Simulation summary

When YZrO2 in P4/mmm is calculated with r2SCAN meta-GGA, the density of states within about 0.2 eV of the Fermi energy is 0.431 states/eV per atom, the mean Fermi speed is 6.286 10⁵ m/s, the Drude plasma energy ħω_p averaged over directions is 7.097 eV, the ω$_p$ (basal plane) is 7.508 eV, the Drude plasma energy ħω_p along the c axis is 6.196 eV and the directionally averaged resistivity–mean free path product is 7.975 10⁻¹⁶ Ω m².
When the nickel indium tin antimonide Ni$_4$In$_3$Sn$_2$Sb in P3m1, #156 (same cell size and shape as Pd$_4$In$_3$Sn$_2$Sb) is calculated with OFR2, the density of states within about 0.2 eV of the Fermi energy is 0.439 states/eV per atom.
When Ti$_3$W$_2$Al intermetallic in P4/mmm, #123 is calculated with DFT (PBEsol), the density of states within about 0.2 eV of the Fermi energy is 0.933 states/eV per atom, the shear modulus (VRH average) is 62.83 GPa, the Hill Young's modulus E$_H$ is 167.2 GPa, the elastic stiffness coefficient c$_{11}$ is 239.7 GPa, the elastic stiffness coefficient c$_{12}$ is 148.4 GPa and the elastic stiffness coefficient c$_{13}$ is 119.6 GPa.
We ran r2SCAN meta-GGA on manganese monosilicide in Pm$\bar{3}$m, #221 and found that its density of states within about 0.2 eV of the Fermi energy is 0.938 states/eV per atom and its mean Fermi speed is 4.067 10⁵ m/s.
We ran WC on CoPdCu intermetallic in Imm2, #44 and found that its density of states within about 0.2 eV of the Fermi energy is 1.191 states/eV per atom, its mean Fermi speed is 2.431 10⁵ m/s, its spin polarization near E$_F$ is -75.90 % and its max. atomic spin moment m$_s$ is 1.834 Bohr magnetons.
When the strontium manganese germanide SrMnGe in P4/nmm, #129 is calculated with HISS, the density of states within about 0.2 eV of the Fermi energy is 0.307 states/eV per atom, the spin polarization near E$_F$ is -9.76 % and the max. atomic spin moment m$_s$ is 4.130 Bohr magnetons. When it is measured, the ordered moment is 3.29 μB (powder, for Mn, neutron diffraction).
We ran TASK on NbW$_5$Mo$_4$ intermetallic in P4/mmm, #123 (remark: doubtful) and found that its density of states within about 0.2 eV of the Fermi energy is 0.522 states/eV per atom.
We ran r2SCAN meta-GGA on a (11$\bar{2}$0)-cut slab of Mg$_3$Pd intermetallic (approximately 12 Å thick, with Au on the outermost Mg sites) (remark: doubtful) and found that its density of states within about 0.2 eV of the Fermi energy is 0.341 states/eV per atom.
When tungsten diarsenide in C2/m, #12 (under biaxial strain of +2.4% in the (001) plane, other dimensions fixed) is calculated with HSE06 hybrid DFT, the density of states within about 0.2 eV of the Fermi energy is 0.320 states/eV per atom.
When Al$_4$AsSbBi$_2$ in P2/m, #10 is calculated with r2SCAN meta-GGA (remark: doubtful), the density of states within about 0.2 eV of the Fermi energy is 0.464 states/eV per atom.
We ran r2SCAN meta-GGA on the (100) surface plane of Ti$_5$Zn$_2$Al intermetallic in I4/mmm, #139 (slab thickness = 4.0 Å) and found that its density of states within about 0.2 eV of the Fermi energy is 1.107 states/eV per atom.
We ran DFT (PBEsol) on V2Cu2C in R-3m and found that its density of states within about 0.2 eV of the Fermi energy is 0.804 states/eV per atom, its shear modulus (VRH average) is 51.37 GPa, its Hill Young's modulus E$_H$ is 140.6 GPa, its elastic stiffness coefficient c$_{11}$ is 257.8 GPa, its elastic stiffness coefficient c$_{12}$ is 130.2 GPa and its elastic stiffness coefficient c$_{13}$ is 144.0 GPa.
We ran AM05 on Ca$_2$RhPt$_3$ intermetallic in R$\bar{3}$m, #166 and found that its density of states within about 0.2 eV of the Fermi energy is 0.405 states/eV per atom.
When Pd$_2$Cd$_5$Cu intermetallic in Cmmm, #65 is calculated with DFT (PBEsol), the density of states within about 0.2 eV of the Fermi energy is 0.312 states/eV per atom.
When RuRh$_2$Pt intermetallic in I$\bar{4}$m2, #119 is calculated with WC, the density of states within about 0.2 eV of the Fermi energy is 1.213 states/eV per atom and the mean Fermi speed is 4.391 10⁵ m/s.
When rocksalt indium arsenide (under 4 GPa) is calculated with LAK, the density of states within about 0.2 eV of the Fermi energy is 0.524 states/eV per atom and the mean Fermi speed is 7.573 10⁵ m/s.
When the nickel copper telluride NiCuTe in F$\bar{4}$3m, #216 is calculated with HSE06 hybrid DFT, the density of states within about 0.2 eV of the Fermi energy is 0.383 states/eV per atom and the mean Fermi speed is 8.146 10⁵ m/s.
We ran SCAN on HfAgCuAl intermetallic in F$\bar{4}$3m, #216 and found that its density of states within about 0.2 eV of the Fermi energy is 0.298 states/eV per atom and its mean Fermi speed is 7.944 10⁵ m/s.
We ran r²SCAN+rVV10 on HfVO4 in I-4m2 (on the lattice of HfSnO4) and found that its density of states within about 0.2 eV of the Fermi energy is 0.661 states/eV per atom, its spin polarization near E$_F$ is 100 % and its max. atomic spin moment m$_s$ is 1.166 Bohr magnetons.
When the zirconium bismuth oxide Zr$_2$BiO$_2$ in I4/mmm, #139 is calculated with DFT (PBEsol), the density of states within about 0.2 eV of the Fermi energy is 0.303 states/eV per atom.
We ran DFT (PBEsol) on infinite-layer CaCuO$_2$ (under uniaxial strain of -1% in the [100] direction) and found that its density of states within about 0.2 eV of the Fermi energy is 0.174 states/eV per atom, its mean Fermi speed is 6.741 10⁵ m/s, its E(ε) − E(0) is 0.929 meV per atom and its σ (uniaxial, tension positive) is -2.621 GPa.
When Zr$_2$TiRh$_3$ intermetallic in Immm, #71 (under uniaxial strain of +4.5% in the [001] direction) is calculated with TM, the density of states within about 0.2 eV of the Fermi energy is 0.421 states/eV per atom.
When TiPdAu6 in C2/m is calculated with HSE06 hybrid DFT, the density of states within about 0.2 eV of the Fermi energy is 0.373 states/eV per atom.
When TaSi2C3 in P3m1 (-1% uniaxial strain along [0001]) is calculated with LDA+SOC, the density of states within about 0.2 eV of the Fermi energy is 0.405 states/eV per atom.